First-principles data

When In2BP3 (space group I-4m2) is calculated with GGA-PBEsol, the wavenumber of the lowest-lying optical phonon at the Brillouin zone centre (negative if imaginary) is 50.49 cm⁻¹, the isotropic average of the lattice thermal conductivity tensor at 300 K is 11.58 W/m-K, the κ_L perpendicular to c at 300 K is 13.26 W/m-K and the directionally averaged lattice thermal conductivity at 300 K without isotope scattering is 11.63 W/m-K.

When ordered Cd0.5Hg0.5Te (space group R3m) is calculated with PET-OMAD-S (machine-learned potential), the wavenumber of the lowest-lying optical phonon at the Brillouin zone centre (negative if imaginary) is 15.35 cm⁻¹.

We ran GGA-PBEsol on lithium platinum oxide (Li8PtO6) (space group R-3) and found that its wavenumber of the lowest-lying optical phonon at the Brillouin zone centre (negative if imaginary) is 190.4 cm⁻¹, its isotropic average of the lattice thermal conductivity tensor at 300 K is 4.504 W/m-K, its κ_L perpendicular to c at 300 K is 4.266 W/m-K, its c-axis lattice thermal conductivity at 300 K is 4.979 W/m-K and its directionally averaged lattice thermal conductivity at 300 K without isotope scattering is 4.520 W/m-K.

When antifluorite Mg2Si is calculated with GGA-PBEsol, the wavenumber of the lowest-lying optical phonon at the Brillouin zone centre (negative if imaginary) is 260.8 cm⁻¹, the isotropic average of the lattice thermal conductivity tensor at 300 K is 10.43 W/m-K and the directionally averaged lattice thermal conductivity at 300 K without isotope scattering is 11.04 W/m-K. As measured, Mg2Si (Fm-3m) has a thermal conductivity of 7.9 W/(m K) (298 K, lattice part).

When calcium lead nitride (Ca2PbN2) (space group I4/mmm) is calculated with GGA-PBEsol, the wavenumber of the lowest-lying optical phonon at the Brillouin zone centre (negative if imaginary) is -50.64 cm⁻¹.

We ran GGA-PBEsol on Nowotny–Juza LiZnP (uniaxial strain ε = -0.5% along [001]) and found that its wavenumber of the lowest-lying optical phonon at the Brillouin zone centre (negative if imaginary) is 237.3 cm⁻¹, its isotropic average of the lattice thermal conductivity tensor at 300 K is 9.973 W/m-K, its κ_L perpendicular to c at 300 K is 10.00 W/m-K, its c-axis lattice thermal conductivity at 300 K is 9.921 W/m-K and its directionally averaged lattice thermal conductivity at 300 K without isotope scattering is 10.19 W/m-K.

When Hf2TaC3 (space group P-3m1) is calculated with PET-OMAD-S (machine-learned potential), the wavenumber of the lowest-lying optical phonon at the Brillouin zone centre (negative if imaginary) is 112.5 cm⁻¹.

We ran r²SCAN on NbMo intermetallic (space group Cmmm) and found that its wavenumber of the lowest-lying optical phonon at the Brillouin zone centre (negative if imaginary) is 198.1 cm⁻¹.

When Zn2SeTe (space group P-4m2) (+3% uniaxial strain along [001]) is calculated with GGA-PBEsol, the wavenumber of the lowest-lying optical phonon at the Brillouin zone centre (negative if imaginary) is 61.61 cm⁻¹, the isotropic average of the lattice thermal conductivity tensor at 300 K is 11.78 W/m-K, the κ_L perpendicular to c at 300 K is 11.86 W/m-K, the c-axis lattice thermal conductivity at 300 K is 11.61 W/m-K and the directionally averaged lattice thermal conductivity at 300 K without isotope scattering is 12.23 W/m-K.

We ran GGA-PBEsol on LaH3 (space group Fm-3m) and found that its wavenumber of the lowest-lying optical phonon at the Brillouin zone centre (negative if imaginary) is 352.8 cm⁻¹.

When BaAlSiH (space group P3m1) is calculated with GGA-PBE, the wavenumber of the lowest-lying optical phonon at the Brillouin zone centre (negative if imaginary) is 137.9 cm⁻¹.

We ran GGA-PBEsol on antifluorite Rb2Se (-0.75% equibiaxial strain in (001)) and found that its wavenumber of the lowest-lying optical phonon at the Brillouin zone centre (negative if imaginary) is 78.24 cm⁻¹.

We ran GGA-PBEsol on hexagonal LiI (under +4.5% shear between [11-20] and [0001]) and found that its wavenumber of the lowest-lying optical phonon at the Brillouin zone centre (negative if imaginary) is 28.97 cm⁻¹.

When sinoite (Si2N2O) is calculated with GGA-PBEsol, the wavenumber of the lowest-lying optical phonon at the Brillouin zone centre (negative if imaginary) is 175.5 cm⁻¹, the isotropic average of the lattice thermal conductivity tensor at 300 K is 76.65 W/m-K and the directionally averaged lattice thermal conductivity at 300 K without isotope scattering is 77.80 W/m-K.

We ran PET-MAD-S 1.6 (machine-learned potential) on tungsten aluminum carbide (WAlC2) (space group P3m1) and found that its wavenumber of the lowest-lying optical phonon at the Brillouin zone centre (negative if imaginary) is 220.8 cm⁻¹.

We ran rev-vdW-DF2 on H2CoO2 (space group P-3m1) and found that its wavenumber of the lowest-lying optical phonon at the Brillouin zone centre (negative if imaginary) is 305.2 cm⁻¹.

When TiSiC2 (space group P-4m2) is calculated with DFT-LDA, the wavenumber of the lowest-lying optical phonon at the Brillouin zone centre (negative if imaginary) is 258.9 cm⁻¹.

We ran PET-OMAD-S (machine-learned potential) on L12 Pt3Sn (-1.5% equibiaxial strain in (110)) and found that its wavenumber of the lowest-lying optical phonon at the Brillouin zone centre (negative if imaginary) is 81.88 cm⁻¹.

When NaCl-type LaTe (-4.5% equibiaxial strain in (111)) is calculated with DFT-LDA, the wavenumber of the lowest-lying optical phonon at the Brillouin zone centre (negative if imaginary) is 160.5 cm⁻¹.

When D022 VAl3 (uniaxial strain ε = -1.6% along [110]) is calculated with GGA-PBEsol, the wavenumber of the lowest-lying optical phonon at the Brillouin zone centre (negative if imaginary) is 222.9 cm⁻¹.

We ran r²SCAN on NbW3 intermetallic (space group P4/mmm) and found that its wavenumber of the lowest-lying optical phonon at the Brillouin zone centre (negative if imaginary) is 151.1 cm⁻¹.

We ran PET-OMat-S (machine-learned potential) on AlB2-type TiB2 (space group P6/mmm) and found that its wavenumber of the lowest-lying optical phonon at the Brillouin zone centre (negative if imaginary) is 501.4 cm⁻¹.

When β-NaN3 is calculated with DFT-LDA, the wavenumber of the lowest-lying optical phonon at the Brillouin zone centre (negative if imaginary) is 141.5 cm⁻¹.

When half-Heusler YNiSb (uniaxial strain ε = +3% along [001]) is calculated with GGA-PBEsol, the wavenumber of the lowest-lying optical phonon at the Brillouin zone centre (negative if imaginary) is 154.9 cm⁻¹, the isotropic average of the lattice thermal conductivity tensor at 300 K is 8.272 W/m-K, the κ_L perpendicular to c at 300 K is 8.761 W/m-K, the c-axis lattice thermal conductivity at 300 K is 7.293 W/m-K and the directionally averaged lattice thermal conductivity at 300 K without isotope scattering is 8.462 W/m-K. Experimentally, unstrained YNiSb (F-43m) has a thermal conductivity of 2.3 W/(m K) (300 K, lattice part).